Mg3S2 (#155) | DFT (LDA) | V/N 21 Å³ per atom
Fe3Li5F12 (#1) | r2SCAN+U | crystal density 3.46 g cm⁻³ | formation energy with respect to competing phases 28 meV atom⁻¹
Bi2CoHf6 (#189) | PBEsol with the coupling to phonons | Sommerfeld constant γ 17.72 mJ/(mol K²)
Ga3Yb (#194) | DFT-r2SCAN | crystal density 8.38 g cm⁻³ | formation energy with respect to competing phases 30 meV atom⁻¹ | cohesive energy 3.12 eV atom⁻¹ | total density of states (TDOS) at EF 0.72 per eV per atom
Sn4Sb5Te3 (#164) | r2SCAN+rVV10 | crystal density 6.74 g cm⁻³ | formation energy with respect to competing phases 40 meV atom⁻¹ | cohesive energy 3.05 eV atom⁻¹ | total density of states (TDOS) at EF 0.42 per eV per atom
B2 W0.5Mo0.5 | DFT-r2SCAN | density of states N(E) averaged over approximately EF ± 0.2 eV 0.485 states/eV per atom | directionally averaged bare plasma frequency 7.337 eV | directionally averaged resistivity–mean free path product 7.543 10⁻¹⁶ Ω m²
alpha-MgH2 | DFT-PBEsol | C33 132.3 GPa | C44 36.55 GPa | Poisson's ratio (Voigt–Reuss–Hill average) 0.239 | longitudinal wave speed cL in a polycrystal 8.093 km/s | shear sound speed (polycrystalline) 4.737 km/s | elastic Debye temperature θD 725.8 K
HfZrNb2Se8, sheet | DFT-PBEsol | theoretical electronic band gap 0.0 eV
GaAs with 50% GaSb, doped with 10^17.5 cm⁻³ Zn, grown at 550 °C with anion share 0.3 | VASP (PBEsol with hybrid band edges) | log10 of the free hole concentration p in cm⁻³ 17.46 | log₁₀ of the solute saturation concentration in cm⁻³ 19.58 | supersaturation expressed as a chemical potential difference -0.699 eV
HfInPbF7 (#8) | DFT-HSE06 | V/N 17 Å³ per atom
NiSrN (#62) | r2SCAN+rVV10 | crystal density 5.04 g cm⁻³ | formation energy with respect to competing phases 45 meV atom⁻¹ | cohesive energy 4.51 eV atom⁻¹
zinc-blende CdTe (F-43m), -1% biaxial strain in the (110) plane | DFT-PBEsol | crystal density 5.862 g cm⁻³ | ⟨dNN⟩ 2.803 angstrom | shortest Cd–neighbor distance in the first coordination shell 2.803 angstrom | maximum first-shell Cd–neighbour separation r_max 2.809 angstrom | strain component in the direction normal to (110) 0.949 %; vs lab value: unstrained CdTe (F-43m): density 5.849 g/cm³
In2Mg (#139) | DFT-r2SCAN | crystal density 5.88 g cm⁻³ | cohesive energy 2.24 eV atom⁻¹ | total density of states (TDOS) at EF 0.39 per eV per atom
GaN, (10-10) surface, 5.5 Å film | r2SCAN+rVV10 | surface electron affinity 3.7 eV; vs lab value: surface electron affinity 4.06 eV ((10-10) face, scanning tunnelling spectroscopy in vacuum)
HO–Si–NH–Si(O)–OCH3 dimers at −1% strain | VASP (PBE, half hole) | Si 2p XPS shift of the left-hand atom 1.47 eV | Si 2p core-level shift of the right atom 1.94 eV
TlBF4 (#62) | DFT-HSE06 | theoretical smallest direct gap 6.85 eV
Cs3As7 (#146) | DFT-HSE06 | theoretical electronic band gap 1.4 eV
AlRu (#194), on the lattice of AgAl | DFT (LDA) | theoretical electronic band gap 0.0 eV; vs lab value: unstrained AlRu (Pm-3m): band gap 0 eV (metallic, no gap)
HgNa4As2 (#166) | DFT-PBEsol | theoretical minimum vertical band gap 0.695 eV
ordered In0.25Al0.75P (#115) | PET-OMat-S (machine-learned potential) | V/N 22 Å³ per atom
L12 Ni3Si, -1.6% uniaxial strain along [111] | GFN1-xTB (tight binding) (remark: without LO-TO splitting) | ω_max(Γ) 163 cm^-1
ZrCO4 (#141) | DFT (LDA) (remark: doubtful) | electron band mass 1.69 m_e
WBaO2F4 (#8) | DFT-r2SCAN | V/N 15 Å³ per atom
GeS (#63) | DFT-r2SCAN | high-frequency dielectric constant 19.21; vs lab value: GeS (Pnma): electronic permittivity 14.8 (along c)
Rh2CaO4 (#10) | DFT-r2SCAN | crystal density 6.02 g cm⁻³ | formation energy with respect to competing phases 83 meV atom⁻¹ | cohesive energy 5.05 eV atom⁻¹
BiCoZr (#216) | DFT-PBE | crystal density 9.90 g cm⁻³ | formation energy with respect to competing phases -119 meV atom⁻¹ | cohesive energy 5.01 eV atom⁻¹
Bi2Zn3Au4 (#139) | r2SCAN+rVV10 | net transport spin polarization along the majority-spin direction 0.0 % | root mean square Fermi velocity 9.34 10⁵ m/s | minimum plasma frequency over all directions 4.23 eV | product of bulk resistivity and electron mean free path 16.8 10⁻¹⁶ Ω m² | best-axis resistivity scaling figure of merit ρ0 × λ 14.3 10⁻¹⁶ Ω m² | ρλ figure of merit along the least favorable axis 25.9 10⁻¹⁶ Ω m²
Cs2SeBr6 (#225), +1% biaxial strain in the (001) plane, other dimensions held | DFT-PBEsol | lowest optical-branch frequency at the BZ center (negative for an imaginary mode) 34.87 cm^-1 | ε∞ (isotropic average) 4.364 | directionally averaged long-wavelength refractive index 2.089 | signed birefringence (nε − nω) 0.003
Ag2Sr4C6Se5 (#150) | DFT-r2SCAN | magnetic moment per atom 0.0 μB per atom
RuZr2C (#194) | DFT-r2SCAN | E_f -0.6 eV atom⁻¹
face-centered cubic Hf | LAK | density of states N(E) averaged over approximately EF ± 0.4 eV 1.259 states/eV per atom
CoAgSrAs2 (#129) | DFT-PBE | lowest optical-branch frequency at the BZ center (negative for an imaginary mode) 63.94 cm^-1